{"compound": "C16H12Br2CuN4", "space_group": "P-1", "method": "HSE06 hybrid DFT", "sizes of the largest moments within atomic spheres (Cu) [μB]": 0.72}
{"compound": "Mg₅Zn₆", "space_group": "Cmmm", "method": "r2SCAN meta-GGA", "unscreened plasma energy of free electrons [eV]": 6.82, "least unscreened plasma energy over polarisations [eV]": 5.50, "lowest plasmon [eV]": 11.76, "plasmonic quality −ε1/ε2 at 633 nm": 0.69, "sunlight absorbed by an opaque piece [%]": 20, "daylight through a 10 nm film [%]": 11}
{"compound": "Ba₂NiO₆Os", "space_group": "Fm3̄m", "method": "vdW-DF-cx", "density of states within about 0.4 eV of the Fermi level [states/eV per atom]": 0.563, "spin polarisation near the Fermi level [%]": 24.66, "largest spin moment on one atom [μB]": 1.547, "measured": "ordered moment = 2.13 μB (for Ni, 5 K, neutron powder diffraction in 45 kOe)"}
{"compound": "Ni₂Sn₂Sr", "space_group": "I4/mmm", "method": "DFT-LDA", "remark": "doubtful: it includes the strain energy of another functional's geometry", "formation energy [eV/atom]": -0.43}
{"compound": "AsBCaF₁₀", "space_group": "Pnma", "method": "r²SCAN shifted to the HSE06 gap", "onset of direct absorption at 1 per μm [eV]": 8.60, "theoretical onset above band gap [eV]": 0.66, "onset of direct absorption at 10 per μm [eV]": 9.03, "direct absorption at 589 nm [per μm]": 0.00, "efficiency of an ideal solar cell 0.5 μm thick by direct absorption [%]": 0.0}
{"compound": "Ru2Sb3P", "space_group": "Pm", "system": "at 300 K", "method": "r2SCAN meta-GGA", "median free path (heat carriers) [nm]": 62, "median speed (heat carriers) [km/s]": 2.6, "median lifetime (heat carriers) [ps]": 22}
{"compound": "F₆GaHfIn", "space_group": "C2", "method": "r2SCAN meta-GGA", "electrons per atom (filled shells, In 5s)": 1.9, "band centre from the valence band top (filled shells, In 5s) [eV]": -1.07, "electrons per atom (filled shells, In 5p)": 0.4, "band centre from the valence band top (filled shells, In 5p) [eV]": -4.07, "electrons per atom (filled shells, Ga 4s)": 1.8, "band centre from the valence band top (filled shells, Ga 4s) [eV]": -1.70}
{"compound": "trigonal lithium potassium sulfate", "system": "conduction-band electrons", "method": "r²SCAN + SOC", "highest power factor over relaxation time (300 K) [×10¹⁰ W/(m K² s)]": 3.2, "highest power factor over relaxation time (600 K) [×10¹⁰ W/(m K² s)]": 9.1, "highest power factor over relaxation time (900 K) [×10¹⁰ W/(m K² s)]": 16}
{"compound": "GePt₇Si₆", "space_group": "P4/mmm", "method": "GGA-PBEsol", "volume [Å³/atom]": 14.5}
{"compound": "RbLiPdF6", "space_group": "P312", "system": "neutral F vacancy, 27-atom cell", "method": "r2SCAN meta-GGA", "net spin moment of the cell [μB]": 1, "largest spin moment on one atom [μB]": 0.578}
{"compound": "Mg₆S₃Se₂Te", "space_group": "P1", "method": "GGA-PBEsol", "formation energy [eV/atom]": -1.23}
{"compound": "Cu₂O₄W", "space_group": "Cmc2₁", "method": "HSE06 hybrid DFT", "theoretical least direct gap [eV]": 0.81, "measured": "Cu2O4W (P1): band gap = 1.97 eV (powder, diffuse reflectance)"}
{"compound": "KCeVS4", "space_group": "P21/m", "method": "r²SCAN+rVV10", "net magnetic moment [μB/atom]": 0.29}
{"compound": "S₂Se₂SnW", "space_group": "P3̄m1", "system": "with the lattice vectors of VSnS₂Se₂", "method": "rVV10", "density of states within about 0.2 eV of the Fermi level [states/eV per atom]": 0.316}
{"compound": "CoCuO₃", "space_group": "R3̄", "system": "neutral Co on the Cu site, supercell of 40 atoms", "method": "DFT-LDA", "density of states within about 0.4 eV of the Fermi level [states/eV per atom]": 0.848, "net spin moment of the cell [μB]": 0.010, "largest spin moment on one atom [μB]": 0.002}
{"compound": "Cu₂P₂Zr", "space_group": "P3̄m1", "system": "under uniaxial strain of +4.5% in the [0001] direction, other dimensions fixed", "method": "GGA-PBEsol", "lowest optical phonon at the zone centre (negative if imaginary) [cm⁻¹]": 105.0}